Simulation summary

ωB97X predicts that Zn2CdHgS3Se (space group No. 38) ((100)-plane biaxial strain: +1.5%) has a computed energy gap of 5.87 eV. DFT-HSE06 gives the (001) surface plane of marrite (AgPbAsS3) (10.9 Å thick film) a computed energy gap of 2.42 eV. DFT-r2SCAN gives SrRhPdGe2 (space group I-4m2) a computed energy gap of 0.00 eV. PBEsol+DMFT predicts that NbTaSnSe6 (space group P3m1) has a computed energy gap of 0.00 eV. DFT-HSE06 gives OsC4O4Cl2 (space group P42/mnm) a computed energy gap of 3.69 eV. DFT-HSE06 gives Cs2CuHgF6 (space group No. 139) a computed energy gap of 4.06 eV. DFT-r2SCAN predicts that EuGe2-type BaSi2 has a computed energy gap of 0.00 eV. In the lab, BaSi2 (phase not stated) shows a band gap of 1.3 eV (indirect, approximate). DFT-HSE06 predicts that PdAu2Al4 (space group No. 166) has a computed energy gap of 0.00 eV. DFT-HSE06 predicts that Rb2Au2Pb (space group No. 15) has a computed energy gap of 0.00 eV. DFT-PBEsol gives CdHg2ZnS4 (space group No. 8) a computed energy gap of 0.30 eV. DFT-HSE06 predicts that LiScSi2O6 clinopyroxene (space group No. 14) has a computed energy gap of 7.06 eV. DFT-HSE06 predicts that Sr2ScSbO6 (space group No. 12) has a computed energy gap of 5.68 eV. DFT-HSE06 gives Tl2GaCrCl6 (space group No. 2) a computed energy gap of 1.90 eV. DFT-HSE06 gives wolframite-type MgMoO4 a computed energy gap of 3.94 eV. In experiments on MgMoO4 (C2/m), the optical gap is 4.97 eV (the energy at which the edge's Urbach tails converge, from 100 to 500 K, by optical absorption, on a single crystal). DFT-HSE06 gives the (11-20) surface plane of Cd3Zn2S2Te3 (space group No. 160) (8.5 Å thick film) a computed energy gap of 2.35 eV. r2SCAN+rVV10 gives Bi3AsSe2 (space group No. 15) a computed energy gap of 0.00 eV. DFT-PBEsol predicts that CuTiP2 (space group No. 129) (at the lattice parameters of CuZrP2) has a computed energy gap of 0.00 eV. evGW0@r2SCAN predicts that ZrPtS3Se (space group Pm) has a computed energy gap of 1.71 eV. DFT-HSE06 predicts that Co3Sb(PO4)4 (space group No. 6) has a computed energy gap of 1.93 eV. AM05 gives Mg2STe (space group R3m) (+4.5% biaxial strain in the (0001) plane) a computed energy gap of 1.69 eV. DFT-HSE06 predicts that VWSe2S2 (space group No. 187) has a computed energy gap of 0.72 eV. DFT-HSE06 gives Ag2B2Se3S (space group C2) a computed energy gap of 2.56 eV. HLE17 predicts that Au2Ga2SSe3 (space group No. 5) has a computed energy gap of 1.00 eV. HISS+SOC gives NiSe2 (space group No. 164) (+2.4% biaxial strain in (0001), no Poisson relaxation) a computed energy gap of 0.00 eV.